Computed values

[HSE06] monoclinic BaSbO3 (C2/m, #12), constrained to the BaBiO3 lattice: calculated smallest direct gap = 2.683 eV [measured: unstrained BaSbO3 (breathing-distorted cubic perovskite, Fm-3m): smallest direct gap 2.54 eV (powder, 300 K, diffuse reflectance spectroscopy)]
[r2SCAN+rVV10] orthorhombic FrCeCuS3 (Cmcm, #63): mean electron mass = 28.00 electron masses
[r2SCAN] hexagonal Y2O3 (P-3m1, #164): bulk modulus = 151 GPa [measured: Y2O3 (C-type cubic bixbyite, Ia-3): bulk modulus 147 GPa (powder, high-pressure XRD)]
[r2SCAN] monoclinic K4Fe2O5 (P2_1/c, #14): largest atomic moment = 3.52 μB, magnetisation = 0.00 T, lead of parallel spins over the best other order = -269 meV per magnetic atom